Calculated properties

crystal	symmetry	functional	result	measured
G-phase Ta6Co16Ge7	-	r²SCAN	maximum integrated spin magnetization within an atomic sphere 1.28 μB; ΔE (lowest non-altermagnetic order minus lowest altermagnetic order) -52 meV per magnetic atom	-
UNiGe	Pnma, orthorhombic	r²SCAN	maximum integrated spin magnetization within an atomic sphere 2.14 μB; ΔE (lowest non-altermagnetic order minus lowest altermagnetic order) -24 meV per magnetic atom	-
TlNpSe2F	P21/m, monoclinic	r2SCAN+rVV10	maximum integrated spin magnetization within an atomic sphere 2.56 μB	-
nickel chromite	Ima2, orthorhombic	r2SCAN+U	maximum integrated spin magnetization within an atomic sphere 2.45 μB; ΔE (lowest non-altermagnetic order minus lowest altermagnetic order) -7.7 meV per magnetic atom	NiCr2O4 (Fddd): ordered moment 1.83 μB (for Ni, 2 K, neutron powder diffraction)
Na2ScMoO4	P2/m, monoclinic	r2SCAN+U	maximum integrated spin magnetization within an atomic sphere 1.75 μB	-
CoMoPoO6	P21212	r2SCAN+U+rVV10	maximum integrated spin magnetization within an atomic sphere 2.61 μB; avg. spin splitting (VBM − 1 eV to VBM) 0.032 eV; splitting between spin-up and spin-down bands averaged over the bottom 1 eV of empty states 0.014 eV; ΔE (lowest non-altermagnetic order minus lowest altermagnetic order) 0.0 meV per magnetic atom	-
Na6MnCl8	Fm-3m	r2SCAN+U	maximum integrated spin magnetization within an atomic sphere 4.52 μB	-
MnNi2Rh3	Cmmm, orthorhombic	r²SCAN	maximum integrated spin magnetization within an atomic sphere 3.56 μB	-
antiferrodistortive ETO	-	r²SCAN	maximum integrated spin magnetization within an atomic sphere 6.59 μB	-
La2Tc2O9	P-1, triclinic	r²SCAN	maximum integrated spin magnetization within an atomic sphere 0.65 μB	-
La3FeGaS7	P63, hexagonal	r²SCAN	maximum integrated spin magnetization within an atomic sphere 3.36 μB; avg. spin splitting (VBM − 1 eV to VBM) 0.012 eV; splitting between spin-up and spin-down bands averaged over the bottom 1 eV of empty states 0.006 eV; ΔE (lowest non-altermagnetic order minus lowest altermagnetic order) 0.1 meV per magnetic atom	-
WFePd4	P4/mmm	r²SCAN	maximum integrated spin magnetization within an atomic sphere 3.36 μB	-
MnVWO6	P-1	r2SCAN+U	maximum integrated spin magnetization within an atomic sphere 4.26 μB; ΔE (lowest non-altermagnetic order minus lowest altermagnetic order) -6.4 meV per magnetic atom	-
calcium ferrite	Pmmn, orthorhombic	r2SCAN+U	maximum integrated spin magnetization within an atomic sphere 4.00 μB; avg. spin splitting (VBM − 1 eV to VBM) 0.002 eV; splitting between spin-up and spin-down bands averaged over the bottom 1 eV of empty states 0.00 eV; ΔE (lowest non-altermagnetic order minus lowest altermagnetic order) 0.7 meV per magnetic atom	CaFe2O4 (Pnma): ordered moment 4 μB (for Fe, 4.2 K)
Na2FeAlSi4O12	C2, monoclinic	r2SCAN+U	maximum integrated spin magnetization within an atomic sphere 3.99 μB	-
NbMoMn4	F-43m	r²SCAN	maximum integrated spin magnetization within an atomic sphere 2.99 μB; ΔE (lowest non-altermagnetic order minus lowest altermagnetic order) -19 meV per magnetic atom	-
MgCoNiGa	F-43m, cubic	r²SCAN	maximum integrated spin magnetization within an atomic sphere 1.30 μB	-
SrLaMo2O8	I-4, tetragonal	r2SCAN+U	maximum integrated spin magnetization within an atomic sphere 0.45 μB	-
WFe2Ir	P4/mmm, tetragonal	r²SCAN	maximum integrated spin magnetization within an atomic sphere 2.37 μB; avg. spin splitting (VBM − 1 eV to VBM) 0.333 eV; splitting between spin-up and spin-down bands averaged over the bottom 1 eV of empty states 0.20 eV; maximum spin polarisation of the current 22 %; ΔE (lowest non-altermagnetic order minus lowest altermagnetic order) 5.1 meV per magnetic atom	-
AgCu3O4	P42/m, tetragonal	r2SCAN+U	maximum integrated spin magnetization within an atomic sphere 0.65 μB; ΔE (lowest non-altermagnetic order minus lowest altermagnetic order) -21 meV per magnetic atom	-
Sr2TaWO6	Fm-3m	r2SCAN+U	maximum integrated spin magnetization within an atomic sphere 1.32 μB	-
GdCdGa	P-62m, hexagonal	r²SCAN	maximum integrated spin magnetization within an atomic sphere 7.17 μB	-
Pb2MnCl6	P42/mnm	r2SCAN+U+rVV10	maximum integrated spin magnetization within an atomic sphere 4.50 μB; ΔE (lowest non-altermagnetic order minus lowest altermagnetic order) -0.6 meV per magnetic atom	-
MnIr3	Pm-3m, cubic	r²SCAN	maximum integrated spin magnetization within an atomic sphere 3.41 μB	-